DFT results

Within DFT (r2SCAN), LaRhZn<sub>11</sub> in C2/m, No. 12 is found to have a K<sub>0</sub> of 96 GPa. NaTbSe<sub>2</sub> in R-3m, No. 166 was studied in r²SCAN+rVV10, where its K<sub>0</sub> equals 44 GPa. Ta<sub>6</sub>PtGa in Pm-3, No. 200 was studied in DFT (r2SCAN), where its K<sub>0</sub> equals 218 GPa. Within r²SCAN+U, paramontroseite VO<sub>2</sub> in Pnma, No. 62 is found to have a K<sub>0</sub> of 146 GPa. As measured, VO2 (monoclinic M1, P21/c) has a bulk modulus of 194 GPa (single crystal, 300 K, single-crystal XRD equation of state).